At the GFN1-xTB (tight binding) level, tetragonal AlIn2P2As (space group I-4m2, tetragonal) shows a wavenumber of the lowest-lying optical phonon at the Brillouin zone centre (negative if imaginary) of 32.49 cm⁻¹.
According to PBE, D019 AlTi3 has a density ρ of 4.24 g/cc, an E_compound − E_competing phases of -48 meV/atom, an atomisation energy per atom of 5.10 eV/atom and a total density of states (TDOS) at E_F of 0.61 per eV per atom. When it is measured, the density is 4.2 g/cm³.
At the r²SCAN level, rhombohedral MnNiF6 (space group R-3, rhombohedral) shows a shear modulus of 41 GPa and an elastic modulus of 92 GPa.
At the r²SCAN level, cubic TlPd3 (space group Pm-3m, cubic) shows a shear modulus of 23 GPa and an elastic modulus of 66 GPa.
According to LDA, tetragonal CuNa2KO2 (space group I4mm, tetragonal) has a calculated minimum vertical band gap of 2.035 eV.
According to r²SCAN, L12 Ni3Ge (space group Pm-3m) has an average v_F of 1.697 10⁵ m/s, an orientationally averaged unscreened plasma frequency of 1.906 eV and an orientationally averaged ρλ figure of merit of 23.80 10⁻¹⁶ Ω m².
At the HSEsol level, rhombohedral YTlSe2 (space group R-3m, rhombohedral) shows a magnetic moment per atom of 0.00 μB/atom.
According to r2SCAN+D4, orthorhombic PH2Cl (space group Pnma, orthorhombic) has a density ρ of 1.63 g/cc and an E_compound − E_competing phases of 110 meV/atom.
According to PBEsol+DMFT at 600 K, triclinic MnTl3Na2O4 (space group P1, triclinic) (double counting: following, kelvin: 600) has a relative spectral weight of the magnetic ions at the poorer edge of that gap of 30 %.
According to r²SCAN, MgAgAu (space group P-3m1) has a shear modulus of 22.1 GPa and an elastic modulus of 61 GPa.
At the PET-OMat-S (machine-learned potential) level, α-Ti (space group P63/mmc, hexagonal) shows a single-crystal elastic constant C44 of 48.59 GPa, a ν_H of 0.265, a longitudinal wave speed c_L in a polycrystal of 6.407 km s⁻¹, a transverse wave speed c_T in a polycrystalline solid of 3.626 km s⁻¹ and a Debye temperature from elastic constants of 463.9 K. Measurements on it find a C44 of 46.7 GPa (hcp, single crystal, 298 K), a Poisson's ratio of 0.32 (polycrystal, 295 K), a longitudinal speed of sound of 6260 m/s (hcp), a transverse speed of sound of 3000 m/s (mean value) and a Debye temperature of 415 K (α, A3).
According to r2SCAN+rVV10, rhombohedral Bi2Pd3Cs (space group R-3m, rhombohedral) has a magnetic moment per atom of 0.00 μB/atom.